Simulation summary

r2SCAN+U predicts that CaMnO6RuSr (space group P21, monoclinic) has a mean Bader atomic volume of strontium of 14.9 Å3, a mean Bader atomic volume of calcium of 11.4 Å3, a mean Bader atomic volume of manganese of 7.4 Å3, a mean Bader atomic volume of ruthenium of 9.8 Å3 and a mean Bader atomic volume of oxygen of 12.1 Å3. DFT-r2SCAN gives VRh6Zn (space group P4/mmm) a ρ × λ (worst axis) of 8.93 ×10⁻¹⁶ Ω m². DFT-r2SCAN predicts that LaY6Sc2 (space group P-62m) has a volume magnetization μ0M of 0.18 T and a spin polarization at the Fermi level of -7 %. DFT-r2SCAN gives Al2CsCuSe4 (space group Ima2, orthorhombic) a mass per unit volume of 3.71 g/cm3 and an atomization energy per atom of 3.78 eV per atom. DFT-r2SCAN gives RbIrTeO6 (space group P312) a first-neighbor distance r(Te–O) of 1.95 Å, a first-neighbor distance r(Ir–O) of 1.96 Å and a first-neighbor distance r(Rb–O) of 2.90 Å. DFT-r2SCAN predicts that YRuB (space group P-6m2) has an Y 4d contribution to N(EF) in states per eV per Y atom of 0.56, a Ru 4d contribution to N(EF) in states per eV per Ru atom of 0.32 and a B 2p contribution to N(EF) in states per eV per B atom of 0.18. DFT-r2SCAN predicts that B2GaRh5 (space group Immm, orthorhombic) has a second-order elastic constant C11 of 296 GPa, a second-order elastic constant C12 of 138 GPa, a second-order elastic constant C13 of 224 GPa, a second-order elastic constant C22 of 468 GPa, a second-order elastic constant C23 of 169 GPa and a second-order elastic constant C33 of 312 GPa. DFT-r2SCAN predicts that HfSiZr (space group Ima2, orthorhombic) has an incompressibility of 140 GPa. DFT (LDA) predicts that WTiS4 (space group Cm) has a DOS within ~0.2 eV of EF of 0.550 states/eV per atom. r2SCAN+rVV10 predicts that CuLa6Te5 (space group C2/m, monoclinic) has an incompressibility of 57 GPa. DFT-r2SCAN gives the Li_Zn–Li_Zn complex in indium gallium zinc oxide (space group P2/m, monoclinic) (atomically ordered alloy) an E_bind (Li_Zn[-1] + Li_Zn[0] -> (Li_Zn-Li_Zn)[-1], positive = bound) of -0.12 eV and an E_bind (Li_Zn[-1] + Li_Zn[-1] -> (Li_Zn-Li_Zn)[-2], positive = bound) of -0.39 eV. DFT-r2SCAN predicts that LaOPZn (space group R-3m, rhombohedral) has a lowest optical phonon frequency at Γ (imaginary shown as negative) of 73.20 cm^-1. the RPA on formation and cohesion (on r2SCAN's orbitals) predicts that CaNi4Si4 (space group I4/m) has an E_coh (RPA) of 4.47 eV per atom and a ΔEf^RPA of -0.42 eV per atom. DFT-r2SCAN gives HfSiZn2 (space group P4/mmm, tetragonal) a magnitude of the Zn quadrupole coupling constant of 13.8 MHz, a highest Zn NQR frequency of 3.69 MHz, a principal component of the electric field gradient at the silicon site of 5.70 ×10²¹ V/m² and a η of the EFG at Si of 0.00. DFT-HSE06 predicts that ScAg2Ga (space group P4/mmm) has a computed energy gap of 0.00 eV. DFT-r2SCAN predicts that CsK2O8P2Sc (space group P-3m1, trigonal) has a cell volume per atom of 14.8 Å^3/atom. As measured, it has a volume of 14.72 Å³/atom (293 K, diffraction).